Heat capacity at 300 K: theory against experiment

Mg2V2O7 (P-1): lab: 203.47 J/(mol K) (heat capacity, triclinic, 298 K) | calculated: r2SCAN 201.3 J/(K mol Mg2V2O7); r²SCAN, quasi-harmonic to first order, at constant pressure, with the electrons' part, if any 201.3 J/(K mol Mg2V2O7)
Al2SiO5 (Pnnm): lab: 122.8 J/(mol K) (heat capacity, andalusite, 298.15 K); 122.6 J/(mol K) (heat capacity, andalusite, 298 K, smoothed by fit to calorimetric data); 122.7 J/(mol K) (heat capacity, andalusite, single crystal, 298 K) | calculated: a learned potential, quasi-harmonic to first order, at constant pressure, on a structure that the potential relaxed and DFT didn't 122.4 J/(K mol Al2SiO5)
AlB2-type ZrB2 (P6/mmm): lab: 12 cal/(mol K) (heat capacity, 293 K) | calculated: PBE 49.05 J/(K mol ZrB2); PBEsol, quasi-harmonic to first order, at constant pressure 48.6 J/(K mol ZrB2); PBEsol 48.18 J/(K mol ZrB2); r²SCAN, quasi-harmonic to first order, at constant pressure 48.9 J/(K mol ZrB2); LDA 47.7 J/(K mol ZrB2); r2SCAN 48.51 J/(K mol ZrB2); PET-OMAD-S (machine-learned potential) 50.22 J/(K mol ZrB2); PBEsol, quasi-harmonic to first order, at constant pressure, with the electrons' part, if any 48.6 J/(K mol ZrB2)
eulytite (Bi4Si3O12): lab: 354.7 J/(mol K) (heat capacity, single crystal, 298 K) | calculated: r2SCAN 345.8 J/(K mol Bi4Si3O12)
C (Fd-3m): lab: 6.13 J/(mol K) (heat capacity, diamond, 298 K) | calculated: r2SCAN 6.1 J/(K mol C); PBE 6.383 J/(K mol C); LDA 6.118 J/(K mol C); PBEsol 6.296 J/(K mol C); PET-OMAD-S (machine-learned potential) 6.535 J/(K mol C)
alpha-BeSO4: lab: 85.8 J/(mol K) (heat capacity, α, tetragonal); 20.8 cal/(mol K) (heat capacity, 273 to 373 K) | calculated: PET-OMAD-S (machine-learned potential) 86.4 J/(K mol BeSO4); PBEsol 86.52 J/(K mol BeSO4)
cotunnite-type SrH2: lab: 9.61 cal/(mol K) (heat capacity, 298.15 K) | calculated: r2SCAN 42.12 J/(K mol SrH2); PBEsol 42.39 J/(K mol SrH2); PET-OMAD-S (machine-learned potential) 42.93 J/(K mol SrH2)
beta-NaFeO2-type MgSiN2: lab: 61.72 J/(mol K) (heat capacity, polycrystal, 300 K, adiabatic calorimetry) | calculated: first-order quasi-harmonic phonons in HSE06 (with r²SCAN's k-mesh correction) 60.8 J/(K mol MgSiN2); r2SCAN 61.2 J/(K mol MgSiN2); a learned potential, quasi-harmonic to first order, at constant pressure, without any electrons' part, on a structure that the potential relaxed and DFT didn't 60.4 J/(K mol MgSiN2)